Computed values

monoclinic Zr2Ni2Zn3 in C2/m by r2SCAN meta-GGA → volume per atom 15.2 A^3/atom
hexagonal rubidium manganese bromide (RbMnBr3) in P6_3/mmc by r2SCAN+U+rVV10 shifted to the HSE06 gap → real part of the refractive index at 589 nm with the electric field perpendicular to c 1.86, n_c(589 nm) 1.88
zircon-type HfSiO4(110) covered by body-centered cubic Mo(100), coincidence cell 3 by r2SCAN+rVV10 (remark: this method failed a lab check: work of separation) → work of separation 1.58 J/m^2
monoclinic GeSiSe3 in P2_1/c by HSE06 hybrid DFT → calculated direct band gap 2.50 eV
Cu2MgSiTe4 in Pmn21 by r2SCAN+rVV10 → D_calc 5.22 g/cm3, energy relative to competing phases 27 meV/atom, atomisation energy per atom 3.43 eV atom⁻¹
monoclinic Tl5AsTe in P2_1/m by r2SCAN+rVV10 → zz component of the As electric-field-gradient tensor in its principal axis system -1.57 ×10²¹ V/m², arsenic electric field gradient (EFG) asymmetry parameter 0.62, size of the As NMR quadrupolar coupling C_Q 11.8 MHz, As NQR frequency ν_NQR (highest line) 6.26 MHz, zz component of the Te electric-field-gradient tensor in its principal axis system -6.60 ×10²¹ V/m², tellurium electric field gradient (EFG) asymmetry parameter 0.29
Pr2Br5 in P21/m by r2SCAN+rVV10 → energy separation to the next valence band of the same spin 0.00 eV
trigonal AgPbIrH6 in P3m1 by DFT-LDA (remark: doubtful: it includes the strain energy of another functional's geometry) → ΔH_f -0.01 eV atom⁻¹
Ru2AlP in Cmcm by HSE06 hybrid DFT → calculated band gap E_g 0.00 eV
YGa3N4 in Cm by r2SCAN meta-GGA → volume per atom 13.0 A^3/atom
triclinic Hf7ZrO16 in P-1, (100) surface plane, terminated by 2 O, with 2 O and Hf2O2 beneath, from the bulk band edges by r2SCAN meta-GGA → valence band maximum below the vacuum level 6.34 eV
tetragonal NiAg2Zn5 in I4/mmm by r2SCAN meta-GGA → volume per atom 14.1 A^3/atom
monoclinic KCeSiSe4 in P2_1 by r2SCAN+rVV10 → spontaneous magnetization 0.058 T
cubic CrRh3 in Pm-3m, temp. 600 K by r2SCAN meta-GGA → 3rd-order/2nd-order force ratio in percent for thermal displacements with classical statistics 19, percent 4-phonon contribution to τ⁻¹ of heat-carrying phonons 26, percentage contribution of tunneling to thermal conductivity 2
h-dysprosium manganite by r2SCAN+U → θ_CW without 4f moments -97 K
periclase (magnesia), Sc_Mg–Ga_Mg by HSE06 hybrid DFT → E_bind (energy released on pairing) for Ga_Mg⁺¹ + Sc_Mg⁺¹ → (Ga_Mg-Sc_Mg)⁺² -0.48 eV, E_bind (energy released on pairing) for Ga_Mg⁻¹ + Sc_Mg⁺¹ → (Ga_Mg-Sc_Mg)⁰ 0.62 eV, E_bind (energy released on pairing) for Ga_Mg⁻¹ + Sc_Mg⁰ → (Ga_Mg-Sc_Mg)⁻¹ 0.46 eV
monoclinic Ba3Np2PuO9 in C2/m by r2SCAN meta-GGA → ΔH_f -3.37 eV atom⁻¹
YVxCr1−xO3 (x = 0.25) in Pnma, configurationally random alloy by HSE06 hybrid DFT → calculated band gap E_g 3.04 eV
CsNO2 in Cm by DD-PBE0 → calculated minimum vertical band gap 7.644 eV
Si2N2O glass, Au_Si center, E_F = E_VBM, μ_Au = E(fcc Au), μ_Si = E(elemental Si), energies per atom, average over sites by r2SCAN meta-GGA (remark: the same calculation in HSE06 failed its lab check in oxides; a learned potential made the glass) → ΔH_f of the defect, charge state 0 7.97 eV, ΔH_f of the defect, charge state -1 8.72 eV, ΔH_f of the defect, charge state -2 10.55 eV
triclinic ZnIn2TeSe3 in P1 by r2SCAN+rVV10 and r2SCAN → position of the strongest Raman peak 126 cm^-1, percentage of the total Raman spectral area in the strongest line 48, Raman scattering efficiency S of the strongest mode 6700 ×10⁻⁹ per cm per sr, Raman efficiency (total) 14000 ×10⁻⁹ per cm per sr, ⟨ε_∞⟩ 7.39
orthorhombic LaTaN2O in Pmc2_1, S_N center (4-fold site), on 1 of 16 sublattice sites by HSE06 hybrid DFT → calculated largest eigenvalue gap in the neighborhood of the Fermi level 1.858 eV, calculated gap between the highest occupied and lowest unoccupied levels 0.000 eV [measured: undoped LaTaN2O (C2/m): band gap = 1.99 eV (powder, diffuse reflectance)]
baddeleyite-type hafnia, Sn_Hf–C_O by HSE06 hybrid DFT (remark: the host may rearrange around C_O–Sn_Hf(+6); C_O–Sn_Hf(+6) may not be converged) → E(+4/+6) - E_VBM 1.49 eV, E_CBM - E(+4/+6) 4.20 eV
Tl3Sc2CrS6 in C2/m by r2SCAN meta-GGA → net magnetization 0.00 μB per atom
SnGe3S4 in Pm, at 300 K by r2SCAN+rVV10 → lattice component of thermal conductivity (κ_l) 3.6 W/(m·K), monoisotopic lattice thermal conductivity 3.8 W/(m·K), lattice thermal conductivity at a grain size of 100 nm 2.7 W/(m·K), lattice component of thermal diffusivity 2.0 mm²/s, isochoric heat capacity per unit volume 1.77 MJ/(m³ K), specific-heat-weighted anharmonic phonon linewidth in percent of frequency 1.5
rhombohedral NaIrS2 in R-3m by r2SCAN+D3(BJ)-ATM → minimum optical phonon frequency ω_min at the Γ point (imaginary modes negative) 133.7 cm^-1, average high-frequency dielectric constant 8.567, long-wavelength index of refraction (isotropic average) 2.927
trigonal Ag2BaS2(10-11) covered by hexagonal Tc(10-10) by r2SCAN+rVV10 → shortest film–substrate distance 2.43 Å, interface dipole Δ 1.92 eV
Y2Pd2Ge in C2/c by r2SCAN meta-GGA → Im ε_inter at ħω = 3 eV 10, Im ε_inter at ħω = 5 eV 8.3
Ba2GaAsO in P21/m by r2SCAN+rVV10 → rigidity modulus 17.3 GPa, Young's modulus (Y) 45.8 GPa, Poisson's ratio 0.32, D_calc 5.38 g/cm3, bulk modulus 38.1 GPa, universal anisotropy index A^U 5.0
orthorhombic cesium perrhenate (CsReO4) in Pnma by r2SCAN meta-GGA → isochoric specific heat capacity (298 K) 0.300 J/g·K
Ti3TaIn2C2 in P3m1 by DFT-LDA → volume per atom 14.4 A^3/atom
monoclinic Cd2HgSeTe2 in Cm, shear strain of +3.38% between the [001] and [010] directions by DFT-LDA → strain energy 2.350 meV/atom, stress in shear 0.724 GPa